Simulation summary

According to PBEsol, trigonal B3As2Bi (space group P3m1, no. 156) has a formation energy of 0.36 eV per atom.
According to HSE06, tetragonal AuInSb (space group I4mm, no. 107) has a formation energy of 0.07 eV per atom.
According to r2SCAN, La3BiO4Se3 (space group Amm2) (remark: elastically unstable) has an elastic constant (C11) of 142 GPa, an elastic constant (C12) of 49.4 GPa, an elastic constant (C13) of 47.0 GPa, an elastic constant (C22) of 167 GPa, an elastic constant (C23) of 62.2 GPa and an elastic constant (C33) of 119 GPa.
According to r2SCAN+rVV10, monoclinic Ba2Cu2ThSe5 (space group C2/m, no. 12) has a mean phonon frequency (Ba) of 84 cm-1, a mean phonon frequency (Cu) of 115 cm-1, a mean phonon frequency (Th) of 101 cm-1 and a mean phonon frequency (Se) of 138 cm-1.
According to HSE06, rhombohedral Sb2Se2S (space group R3m, no. 160) has a calculated band gap of 0.54 eV. When Sb2Se2S (alloy, Pnma) is measured, the band gap is 1.25 eV (nanostructure, optical absorption).
At the r2SCAN level, hexagonal Sr5V3O12Br (space group P63/m, no. 176) (temperature: 300 K) shows a frequency below which heat is carried (90%) of 175 cm-1.
At the PBEsol+DMFT level, a (110)-oriented cubic TaW2Mo surface (space group Fm-3m, no. 225) (film thickness 4.5 Å) shows a largest lasting moment of a d shell in the paramagnet of 0.000 μB, a largest instantaneous moment of a d shell of 1.747 μB and a mass enhancement of the quasiparticles of 1.020.
According to r2SCAN, Ru-99 Mossbauer data on orthorhombic Ru5Rh (space group Amm2, no. 38) has a mean isomer shift against Ru metal of 0.02 mm/s.
At the r2SCAN+U level, tetragonal CuPtCrO4 (space group P4122, no. 91) shows a volume of 11.0 Å³ per atom.
According to HSE06 with spin–orbit coupling, electrons in anorthite (CaAl2Si2O8) (space group P-1) has a Seebeck coefficient at 300 K (doping 1e+18 per cm³) of -396 μV/K, a Seebeck coefficient at 300 K (doping 1e+19 per cm³) of -206 μV/K and a Seebeck coefficient at 300 K (doping 1e+20 per cm³) of -64 μV/K.
At the TASK level, a (100)-oriented tetragonal Ni2HfGe2 surface (space group I4/mmm, no. 139) (film thickness 7.6 Å) (remark: doubtful) shows a work function of 4.39 eV.
At the HSE06 with spin–orbit coupling level, electrons in HgCdS2 (space group R3m) shows a Seebeck coefficient at 900 K (doping 1e+18 per cm³) of -364 μV/K, a Seebeck coefficient at 900 K (doping 1e+19 per cm³) of -182 μV/K and a Seebeck coefficient at 900 K (doping 1e+20 per cm³) of -65 μV/K.